First-principles data

formula, space group, system, functional, remark, result, observed
BaAu4Bi, #216, -, r2SCAN, -, real part of the relative permittivity at 633 nm -1.0; ε_2 at 633 nm 28, -
ordered In0.75Ga0.25N, #8, -, r2SCAN, -, main component V_zz of the EFG tensor at Ga -2.62 ×10²¹ V/m²; quadrupole asymmetry parameter for gallium 0.29; abs(C_Q) for Ga 10.8 MHz; highest nuclear quadrupole resonance frequency of gallium 5.49 MHz, -
zinc-blende aluminium nitride, -, -, r2SCAN, -, E_f -1.61 eV per atom, "AlN (wurtzite, P63mc): formation enthalpy -318.4 kJ/mol (300 K)"
NbCuCo, P63/mmc, -, HSE12, -, DOS near E_F (about ±0.2 eV) 0.514 states/eV per atom, -
CsCl-type NdZn, -, -, r2SCAN, -, volume 24.7 Å³ per atom, volume 24.45 Å³/atom (diffraction)
ordered Mg0.125Zn0.875Se, #216, Ti dopant on a Mg site, HSE06, further charges may be stable, (+1/+2) CTL above the VBM 0.39 eV; (+1/+2) CTL below the CBM 2.10 eV; (0/+1) CTL above the VBM 1.49 eV; (0/+1) CTL below the CBM 1.00 eV, -
Rb4AuCl3, #65, -, r²SCAN+rVV10, -, nearest-neighbour Rb–Cl distance 3.25 Å; nearest-neighbour Rb–Au distance 3.37 Å, -
V3Cu2, #139, at a pressure of 3 GPa, PET-MAD-S 1.6 (machine-learned potential), -, lowest zone-center optical phonon frequency (negative if imaginary) 150.2 1/cm, -